Computed values

Task: estimate the PBEsol result for Nb2AlN (space group P63/mmc).
Answer: V/N 13.7 Å³/atom

Q: What does PET-OMat-S+D3(BJ) (machine-learned potential) give for RuAsP (space group Pmn2₁) (+2% biaxial strain in the (001) plane)?
A: The V/N is 15.9 Å³/atom.

Q: What does r2SCAN+rVV10 give for HfCs₂Cl₅F (space group I4mm)?
A: The V/N is 29.5 Å³/atom.

Task: estimate the MACE-MPA-0 (machine-learned potential) result for TiZrThO₆ (space group Cm) (-1.6% uniaxial strain along [100]).
Answer: V/N 14.2 Å³/atom

Task: estimate the GAM result for PdCu2Zn2 (space group R-3m).
Answer: V/N 14.1 Å³/atom

Q: What does r2SCAN give for MgCd3S2Se2 (space group Fmm2)?
A: The V/N is 26.4 Å³/atom.

Q: What does r2SCAN give for GeSi₇C₂ (space group Imm2)?
A: The V/N is 15.8 Å³/atom.

Q: What does r2SCAN+rVV10 give for C9H12O5 (space group P-1)?
A: The V/N is 8.1 Å³/atom.

Q: What does LDA give for Cd2PbSe2Te (space group P3m1)?
A: The V/N is 31.6 Å³/atom.

Q: What does r2SCAN give for Ra₄CmIr₃O₁₂ (space group C2/m)?
A: The V/N is 15.5 Å³/atom.

Experimentally, unstrained Ba5P4 (Pnma) has a volume of 32.10 Å³/atom (diffraction).
Q: What does CHGNet 0.3.0+D3(BJ) (machine-learned potential) give for Ba5P4 (space group Cmce) (-1.5% biaxial strain in the (001) plane)?
A: The V/N is 31.4 Å³/atom.

Task: estimate the r2SCAN result for YSc2AlN4 (space group Cmmm) (+2.4% biaxial strain in the (010) plane).
Answer: V/N 11.8 Å³/atom

Q: What does r2SCAN give for NiPt₂ (space group I4₁/amd)?
A: The V/N is 14.0 Å³/atom.

Q: What does r2SCAN give for Ta3AlB8 (space group P6/mmm)?
A: The V/N is 8.9 Å³/atom.

Q: What does r2SCAN give for NiTb₄Li (space group Cmc2₁)?
A: The V/N is 26.2 Å³/atom.

As measured, unstrained TlKO (C2/m) has a volume of 23.41 Å³/atom (diffraction).
Task: estimate the PET-OMat-S (machine-learned potential) result for TlKO (space group C2/m) (+0.8% uniaxial strain along [100]).
Answer: V/N 25.1 Å³/atom

Q: What does AM05 give for SrYPt2Zn (space group F222)?
A: The V/N is 22.3 Å³/atom.

Task: estimate the HSE06 result for HfNi2Si2 (space group I4/mmm) (at 10 GPa).
Answer: V/N 12.7 Å³/atom

Q: What does HSE06 give for In₂CrSbO₈ (space group Cmmm)?
A: The V/N is 11.6 Å³/atom.

Task: estimate the r2SCAN+U result for WU₃Tl₂O₁₂ (space group P1̄).
Answer: V/N 18.8 Å³/atom

Q: What does r2SCAN+rVV10 give for Ga₂InTe₃ (space group C2/m)?
A: The V/N is 35.2 Å³/atom.

Q: What does LDA give for CuAl2Se3I (space group Cm) (at 2 GPa)?
A: The V/N is 23.2 Å³/atom.

Q: What does vdW-DF-cx give for 2H-WTe2 (space group P63/mmc)?
A: The V/N is 25.4 Å³/atom.

Q: What does PET-MAD-S 1.6 (machine-learned potential) give for AlScCuSe₂Te₂ (space group C2)?
A: The V/N is 28.1 Å³/atom.

Q: What does r2SCAN give for Zr₂PuPaN₄ (space group P2/m)?
A: The V/N is 13.5 Å³/atom.

Task: estimate the r2SCAN result for Fe₅CrTa₆ (space group Cmmm).
Answer: V/N 14.3 Å³/atom

Task: estimate the r2SCAN+rVV10 result for InNaGeTe₄ (space group I4̄).
Answer: V/N 34.8 Å³/atom

Q: What does r2SCANh give for Ba3PbSn12O16 (space group P-6)?
A: The V/N is 19.1 Å³/atom.

Q: What does MACE-MPA-0 (machine-learned potential) give for Co3Ge2 (space group R-3m)?
A: The V/N is 13.0 Å³/atom.

Task: estimate the r2SCAN result for YGe2 (space group C2/m).
Answer: V/N 21.9 Å³/atom

Q: What does r2SCAN+rVV10 give for Ca2Bi10O17 (space group Cm)?
A: The V/N is 17.6 Å³/atom.

Task: estimate the EAM (force field) result for TiCo3Ni5 (space group Imm2).
Answer: V/N 11.6 Å³/atom